strontium hafnium platinum oxide Sr2HfPtO6 (#12) / DFT-PBEsol / volume 12.8 Å³ per atom
Pd-Bi compound PdBi (#51) / rev-vdW-DF2 / volume 22.8 Å³ per atom; vs experiment: PdBi (P63/mmc): volume = 22.04 Å³/atom (diffraction)
Ba2La2MnW2O12 (#166) / r²SCAN+U (remark: has imaginary modes; without LO-TO splitting) / highest zone-center phonon 845 cm⁻¹
RbPt2O3 (R-3m) / r²SCAN shifted to the HSE06 gap + spin-orbit coupling / calculated onset above band gap 0.49 eV / onset of direct absorption at 10 per μm 3.65 eV / direct absorption at 589 nm 0.00 per μm / efficiency of an ideal solar cell 0.5 μm thick by direct absorption 11.5 %
HfZrTiPd4As4 (#6) / DFT-r2SCAN / electrons per atom (filled shells, Hf 5d) 3.1 / band centre from the Fermi level (filled shells, Hf 5d) -3.27 eV / electrons per atom (filled shells, Zr 4d) 3.1 / band centre from the Fermi level (filled shells, Zr 4d) -2.94 eV / electrons per atom (filled shells, Ti 3d) 2.8 / band centre from the Fermi level (filled shells, Ti 3d) -2.23 eV
barium calcium iodide BaCaI4 (#10) / r²SCAN+rVV10 / hole density of states mass 1.1 m_e / effective density of valence states at 300 K 3.1e+19 per cm³ / distance to the next valence band 0.28 eV
CsGdNiS3 (P21/m) / r²SCAN+rVV10 / nearest neighbours (Ni–S) 2.24 Å / nearest neighbours (Gd–S) 2.72 Å / nearest neighbours (Cs–S) 3.48 Å
C15b AuBe5 / DFT-r2SCAN (remark: metallic, and in good metals electrons carry most of the heat) / bulk over shear modulus 1.11 / longitudinal sound speed 6.71 km/s / transverse sound speed 4.30 km/s / mean sound speed 4.72 km/s / Debye temperature 665 K / minimum lattice thermal conductivity 1.9 W/(m K)
yttrium platinum gallium germanide Y2Pt4GaGe3 (#115) / DFT-r2SCAN / volume 18.4 Å³ per atom
chromium tungsten fluoride CrWF6 (#148), (11-20) surface plane, outermost layer F, subsurface F and F, from the bulk band edges / r²SCAN+U / surface electron affinity 4.39 eV
lithium copper iodide LiCu5I6 (#156) / r²SCAN with independent particles and HSE06's gap / Abbe number 17.3 / spread of the onset of absorption between polarisations 0.20 eV / electronic permittivity by independent particles 4.94 / limiting solar efficiency of a film 500 nm thick 2.7 % / absorption coefficient at 589 nm 0.00 per μm
ZrPdSn (F-43m), +2% biaxial strain in the (111) plane / PET-MAD-S 1.6 (machine-learned potential) / lowest optical phonon at the zone centre (negative if imaginary) 163.8 cm⁻¹